| Crystal | Symmetry | System | Method | Remark | Result | expt. |
|---|---|---|---|---|---|---|
| Ca5MnP4 | Cm | - | r²SCAN | - | electrons per atom (filled shells, Mn 3d) 5.5; band centre from the valence band top (filled shells, Mn 3d) -2.68 eV; electrons per atom (filled shells, P 3p) 4.9; band centre from the valence band top (filled shells, P 3p) -1.48 eV | - |
| BaRhIrZn | R3m | - | r²SCAN | - | calculated band gap with spin-orbit coupling 0.00 eV | - |
| GdBiBr$_{6}$ | C2 | - | r²SCAN+rVV10 | - | other spins edge below the valence band top 0.03 eV; other spins edge above the conduction band bottom 0.69 eV | - |
| C$_{26}$H$_{40}$P$_{2}$ | P-1 | - | r²SCAN+rVV10 shifted to the HSE06 gap | - | refractive index at 589 nm (at 35° from b) 1.63; refractive index at 589 nm (at 13° from c) 1.80; refractive index at 589 nm (at 56° from b) 1.83 | - |
| Sr$_{2}$CaSnO | P4/mmm | Mössbauer hyperfine parameters of 119Sn | r²SCAN+rVV10 | - | isomer shift against CaSnO3 or SnO2 (Sn) 1.70 mm/s; quadrupole splitting (Sn) 0.54 mm/s; field gradient Vzz (Sn) -6.52 ×10²¹ V/m²; field gradient's asymmetry (Sn) 0.00 | - |
| Ti$_{3}$Ni$_{2}$IrAl$_{3}$ | P-62m | - | r²SCAN | - | net moment 0.19 μB/atom | - |
| delafossite AgScO$_{2}$ | - | - | SevenNet-l3i5+D3(BJ) (machine-learned potential) | - | volume 13.8 Å³/atom | - |
| BaMgAsF | P4/nmm | O on As's site | r²SCAN with HSE06 band edges | - | emission width at 300 K (hole capture at charge 0) 0.42 eV | - |
| Se_Ge substitutional impurity at the NiGe(001)∥Ge(001) interface | - | 1.03×10¹⁴ atoms/cm² | HSE | a nearly equal site gives another shift; the contact is strongly strained; the reference site may not be converged; an idealized interface; the same calculation in r2SCAN failed its lab check | segregation energy (from the interior of Ge) -2.20 eV; segregation energy (from the interior of NiGe) -1.19 eV; partition energy (inside NiGe less inside Ge) -1.01 eV | - |
| ordered In$_{0.5}$Ga$_{0.5}$N | P3m1 | -1% uniaxial deformation along [0001] | GGA-PBEsol | - | energy relative to the unstrained cell 1.195 meV/atom; uniaxial stress, positive in tension -2.584 GPa | - |
| SrNiAl$_{4}$ | Pmma | - | r²SCAN | - | elastic constant (C11) 151 GPa; elastic constant (C12) 42.7 GPa; elastic constant (C13) 17.1 GPa; elastic constant (C22) 157 GPa; elastic constant (C23) 41.6 GPa; elastic constant (C33) 68.4 GPa | - |
| GdRu$_{2}$Al$_{10}$ | Cmcm | (001) face | r²SCAN | - | surface energy 1.40 J/m2 | - |
| SrCaB5O9Cl·H2O | P1 | - | r²SCAN | - | elastic constant (C24) -11.0 GPa; elastic constant (C25) 6.9 GPa; elastic constant (C26) -12.9 GPa; elastic constant (C34) -6.0 GPa; elastic constant (C35) 12.0 GPa; elastic constant (C36) 1.9 GPa | - |
| Sc$_{5}$MgIn$_{2}$ | Amm2 | - | r²SCAN | - | volume 22.9 Å³/atom | - |
| ordered Hg$_{0.5}$Cd$_{0.5}$S | Pna2$_{1}$ | (100) face, terminated by HgCdS$_{2}$ over HgCdS$_{2}$, from the bulk band edges | r²SCAN+rVV10 | - | surface ionization energy 6.00 eV | - |
| CoRu4Ga5 | P4/mmm | - | r²SCAN | - | net moment 0.00 μB/atom | - |
| Ir$_{2}$ZnAl | P4$_{2}$/mmc | - | MACE-MPA-0 (machine-learned potential) | - | energy of formation -0.58 eV/atom | - |
| TaRh3Al2 | P4/mmm | - | r²SCAN | - | resistivity at 300 K (a) 8.8 μΩ cm; resistivity at 300 K (c) 7.7 μΩ cm | - |
| CaSr$_{3}$Pd | I4mm | - | GGA-PBEsol | - | energy of formation -0.26 eV/atom | - |
| film of HfMg on amorphous HfO$_{2}$ | - | - | r²SCAN with HSE06 band edges | a learned potential made the glass; doubtful | hole barrier 4.554 eV | - |
| CoAuSb2 | P-3m1 | - | r²SCAN | - | absorption of a small sphere in water (400 to 700 nm) 13 μm²/μm³; absorption of a small sphere in water (700 to 1350 nm) 4.8 μm²/μm³ | - |
| VWO$_{4}$ | Pmn2$_{1}$ | - | r²SCAN | - | calculated band gap 0.00 eV | - |
| Ta2Ru3 | C2/m | - | r²SCAN | - | density 14.42 g/cm³; energy above competing phases 23 meV/atom; cohesive energy 7.36 eV/atom; states at Fermi level 0.40 per eV per atom | - |
| P6$_{3}$/mmc C (0001)/R-3m Ba$_{3}$As$_{2}$O$_{8}$ (0001) interface | - | - | r²SCAN+rVV10 with HSE06 band edges | this method failed a lab check: a barrier's change between two metals on one substrate | electron barrier 4.87 eV; hole barrier 1.40 eV | - |
| Ba$_{3}$Ga$_{2}$Sb$_{4}$ | C2/m | - | r²SCAN+rVV10 | - | resistivity times mean free path along worst axis 235 ×10⁻¹⁶ Ω m² | - |
| WMo$_{3}$ | P2/m | - | PBEsol with spin–orbit coupling | - | superconducting gap 0.039 meV; London penetration depth 29 nm; coherence length 3300 nm; Sommerfeld coefficient with phonon enhancement 6.9 mJ/(K² mol of formula units); states of both spins at Fermi level 0.53 per eV per atom; plasma energy 8.0 eV | - |
| IrBi2 | C2/m, no. 12 | - | GGA-PBEsol | - | volume 25.2 Å³/atom | - |
| SiO2 | Cc | (110) surface, ending in O over Si, from the bulk band edges | HSE | - | surface electron affinity 3.20 eV | SiO2 (amorphous): surface electron affinity 0.9 eV (300 K, approximate) |
| CoNi | Pmma | - | GGA-PBEsol | - | resistivity at 300 K (a) 2.6 μΩ cm; resistivity at 300 K (b) 2.0 μΩ cm; resistivity at 300 K (c) 2.1 μΩ cm | CoNi (Fm-3m): resistivity 24 μΩ cm (298 K) |
| 2H-NbSe2 | P63/mmc | - | r²SCAN+D3(BJ) | doubtful: a label or description may not fit the structure that was computed | density 6.230 g/cm³; lattice constant c 12.91 Å | density 6480 kg/m³, c = 12.542 Å (powder X-ray diffraction refinement) |
| YMgSb$_{2}$ | P4/nmm | - | r²SCAN+rVV10 | - | field gradient Vzz (Y) -2.00 ×10²¹ V/m²; field gradient's asymmetry (Y) 0.00; field gradient Vzz (Mg) -0.05 ×10²¹ V/m²; field gradient's asymmetry (Mg) 0.00; quadrupole coupling size (Mg) 0.253 MHz; highest NQR line (Mg) 0.076 MHz | - |
| C$_{7}$H$_{7}$MgNO$_{6}$ | C2/c | - | r²SCAN+rVV10 | - | electrons per atom (filled shells, N 2p) 3.7; band centre from the valence band top (filled shells, N 2p) -3.55 eV; electrons per atom (filled shells, H 1s) 0.5; band centre from the valence band top (filled shells, H 1s) -5.86 eV; electrons per atom (filled shells, C 2p) 2.5; band centre from the valence band top (filled shells, C 2p) -4.69 eV | - |